Calculated properties

Compound & Space group & System & Functional & V/N [Å3/atom] & experimental value \\
\hline
tetragonal La$_{3}$MnSb$_{2}$O$_{3}$ & P4/nmm & - & DFT (r2SCAN) & 22.5 & - \\
orthorhombic Y$_{3}$Pt$_{5}$Al$_{4}$Si$_{2}$ & Immm & - & DFT (r2SCAN) & 17.3 & - \\
rock-salt ScS & Fm$\bar{3}$m & +2.25% uniaxial deformation along [110] & DFT (PBE) & 17.9 & unstrained ScS (Fm-3m): volume = 17.23 Å³/atom (diffraction) \\
hexagonal H$_{2}$Si$_{2}$O$_{3}$ & P6mm & - & r²SCAN+rVV10 & 15.7 & H2Si2O3 (R-3): volume = 12.79 Å³/atom (100 K, diffraction) \\
tetragonal InGa$_{2}$AlP$_{4}$ & I$\bar{4}$2m & - & PET-OMat-S (machine-learned potential) & 22.1 & - \\
rhombohedral TiRu$_{2}$Os$_{3}$Al$_{4}$ & R$\bar{3}$m & - & DFT (r2SCAN) & 13.7 & - \\
hexagonal LuAuGe & P6$_{3}$mc & +4.5% (0001) biaxial strain & PET-OMAD-S (machine-learned potential) & 20.7 & unstrained LuAuGe (P63mc): volume = 19.68 Å³/atom (diffraction) \\
TiCd & P4/nmm & +1% biaxial strain in the (001) plane & DFT (PBEsol) & 18.4 & unstrained TiCd (P4/nmm): volume = 18.88 Å³/atom (diffraction) \\
chalcopyrite CuGaTe$_{2}$ & - & - & r²SCAN+rVV10 & 26.9 & - \\
trigonal SrZnO$_{2}$ & P3$_{1}$21 & - & DFT (r2SCAN) & 15.2 & SrZnO2 (Pnma): volume = 13.90 Å³/atom (diffraction) \\
trigonal HfWNbC$_{3}$ & P3m1 & - & PET-OMAD-S (machine-learned potential) & 11.1 & - \\
orthorhombic Re$_{3}$B & Cmcm & - & DFT (r2SCAN) & 12.3 & volume = 12.21 Å³/atom (diffraction) \\
Cs3BiCl6 & P42/m & - & r²SCAN+rVV10 & 33.8 & Cs3BiCl6 (C2/c): volume = 36.04 Å³/atom (diffraction) \\
triclinic Ag3AuTe2 (silver gold telluride) & P-1 & - & r²SCAN+rVV10 & 23.5 & Ag3AuTe2 (I4132): volume = 23.37 Å³/atom (diffraction) \\
rock-salt GeS & Fm-3m & - & r²SCAN+rVV10 & 19.4 & GeS (Pnma): volume = 20.48 Å³/atom (diffraction) \\
triclinic (SBr$_{2}$Cl)(SO$_{3}$Cl) & P$\bar{1}$ & - & r²SCAN+D4 & 24.0 & - \\
monoclinic LiVO$_{2}$ & Cm & nonmagnetic calculation & DFT (r2SCAN) & 8.4 & - \\
tetragonal SrSn$_{2}$BrF$_{5}$ & P4mm & - & r²SCAN+rVV10 & 16.9 & - \\
HgCdS2 & R3m & - & Stillinger-Weber (force field) & 25.0 & - \\
Sb & Fm-3m & - & PBEsol+D3 & 25.4 & volume = 24.49 Å³/atom (diffraction) \\
Cs3Ag2Ge2Cl9 & Cm & - & DFT (r2SCAN) & 30.4 & - \\
cubic ZnS & - & - & DFT (r2SCAN) & 19.6 & volume = 20.51 Å³/atom (diffraction) \\
rock-salt SrSe & Fm$\bar{3}$m & - & DFT (PBE) & 31.2 & volume = 30.23 Å³/atom (diffraction) \\
monoclinic Bi$_{9}$I$_{2}$ & P2$_{1}$/m & - & r²SCAN+rVV10 & 37.1 & volume = 36.59 Å³/atom (diffraction) \\